formula, space group, system, method, remark, result, observed
Pd3Pt4Zn2, C2/m, -, r2SCAN, -, imaginary dielectric function ε_2 (interband only) at 3 eV 11; imaginary dielectric function ε_2 (interband only) at 5 eV 5.6, -
HgZn2S2Te, P3m1, -, Stillinger-Weber (force field), -, polycrystalline shear modulus in the Voigt-Reuss-Hill approximation 31.99 GPa; Hill-averaged Young's modulus 85.32 GPa; c11 147.5 GPa; c12 72.74 GPa; c13 54.64 GPa; c33 118.3 GPa, -
tetragonal Mg3MnO4 (100), I4/mmm, 4.3 Å thick film, HSE06, not the ground state, surface ionization potential 3.8 eV, -
monoclinic HgSe2Zn, Cm, at 300 kelvin, r2SCAN+rVV10, -, κ_lat 0.87 W/(m·K); isotope-pure lattice thermal conductivity (LTC) 0.87 W/(m·K); κ_lat (grain size 100 nm) 0.71 W/(m·K); thermal diffusivity due to phonons 0.55 mm²/s; heat capacity at constant volume (C_v) 1.56 MJ/(m³ K); anharmonic phonon line width in % of frequency (heat-capacity-weighted average) 5.7, -
orthorhombic cesium tetrachlorochromate(II), Cmce, -, r2SCAN with spin–orbit coupling, -, anisotropy constant K 0.00 MJ/m³; anisotropy energy E_ani 0.00 meV per magnetic atom; spin contribution to the magnetization 0.21 T, -
CuSn3O4, Amm2, -, PBEsol+DMFT, -, max. long-lived d moment (PM state) 0.003 μB; largest instantaneous d-shell magnetic moment 0.193 μB; quasiparticle mass enhancement 1.000, -
hexagonal Co3Ga2Sm, P6/mmm, -, r2SCAN, -, samarium 5d density of states at the Fermi energy per eV per samarium atom 0.39; cobalt 3d density of states at the Fermi energy per eV per cobalt atom 0.78; gallium 4s density of states at the Fermi energy per eV per gallium atom 0.021; gallium 4p density of states at the Fermi energy per eV per gallium atom 0.27, -
KH3Cl4, R-3c, -, r2SCAN shifted to the HSE06 gap, -, refractive index in the long-wavelength limit 1.59; optical permittivity ε_opt 2.54; refractive index n (λ = 589 nm) 1.61; Δn(λ → ∞) 0.125; birefringence Δn at 589 nm 0.133; ν_d 49, -
orthorhombic copper germanate, -, at 300 kelvin, r2SCAN+rVV10, -, median heat-carrier speed in the least thermally conductive direction 1.6 km/s; median lifetime of phonons carrying heat along the worst-conducting direction 13 ps, -
La3Rh4In4, Immm, -, r2SCAN, -, σ_abs/V for a small spherical nanoparticle in water at λ = 400–700 nm 15 μm²/μm³; σ_abs/V for a small spherical nanoparticle in water at λ = 700–1350 nm 5.2 μm²/μm³, -
monoclinic Al3Er2Si2, C2/m, -, r2SCAN, -, "plasma energy 4.38 eV; RMS Fermi velocity 7.20 ×10⁵ m/s; bulk resistivity × electron mean free path 19.5 ×10⁻¹⁶ Ω m²; minimum plasma frequency 3.95 eV; ω_p,max 4.71 eV; best-axis ρλ 17.5 ×10⁻¹⁶ Ω m²", -
monoclinic Cr4NiO8Zn, Cm, -, r2SCAN+U, -, maximum spin moment within an atomic sphere 2.43 μB, -
hexagonal GaHfMn, P63/mmc, -, r2SCAN, -, ΔH_f -0.4 eV per atom, -
hexagonal Ca2CuP3Zn2, P63/mmc, "H_i defect, under the most favorable growth conditions for the defect", r2SCAN with HSE06 band edges, -, defect formation energy at mid-gap 1.09 eV, -
TlNiInBr6, P312, -, r2SCAN+U+rVV10, -, Br quadrupolar coupling magnitude 183 MHz; highest pure quadrupole resonance frequency of bromine 95.4 MHz, -
tetragonal In2MoO6, P42/mnm, holes, HSE06 with spin–orbit coupling, -, peak relaxation-time-normalized power factor at 300 K 5.2 ×10¹⁰ W/(m K² s); peak relaxation-time-normalized power factor at 600 K 14 ×10¹⁰ W/(m K² s); peak relaxation-time-normalized power factor at 900 K 23 ×10¹⁰ W/(m K² s), -
triclinic Ca2O8Se3, P-1, "S_O defect, atomic position 2i: 0.25, 0.07, 0.96", DD-RSH-CAM, -, (4+/2+) charge transition level above the VBM 2.03 eV; (4+/2+) charge transition level below the CBM 4.67 eV; (2+/0) charge transition level above the VBM 2.45 eV; (2+/0) charge transition level below the CBM 4.25 eV, -
rhombohedral MgSe2Sn4Te3, R3m, -, MACE-MPA-0 (machine-learned potential), -, softest optical mode frequency at q = 0 (negative if unstable) 31.52 1/cm, -
baddeleyite-type niobium oxynitride, -, "temperature: 300, grain: 20, mass of: Nb, mass: 180.9", "Boltzmann equation in the hybrid HSE06, with Nb's mass set to 180.9", -, HSE06 mean phonon thermal conductivity κ_ph from the Boltzmann transport equation for 20 nm grains at 300 K with the mass of one atomic species altered 7.07 W/(m·K), -
trigonal C2Zr3, P-3m1, "(11-20)-plane biaxial strain: +1.5%, cell clamped out of plane", r2SCAN, -, softest optical mode frequency at q = 0 (negative if unstable) 114.2 1/cm, -
monoclinic AgBiCa2Se4, P2/m, -, r2SCAN+rVV10, -, elastic constant C11 97.5 GPa; elastic constant C12 36.8 GPa; elastic constant C13 44.8 GPa; elastic constant C22 99.1 GPa; elastic constant C23 41.1 GPa; elastic constant C33 85.9 GPa, -
K2PdF6, P-3m1, -, r2SCAN, -, atomic volume 14 Å^3/atom, volume = 14.68 Å³/atom (diffraction)
Hf2Ni9Cu, P4/mmm, -, r2SCAN, -, "plasma energy 2.97 eV; RMS Fermi velocity 2.79 ×10⁵ m/s; bulk resistivity × electron mean free path 17.5 ×10⁻¹⁶ Ω m²; minimum plasma frequency 2.00 eV; ω_p,max 3.35 eV; best-axis ρλ 13.6 ×10⁻¹⁶ Ω m²", -
KSbTe2, R-3m, -, r2SCAN+rVV10, -, atomic volume 35 Å^3/atom, -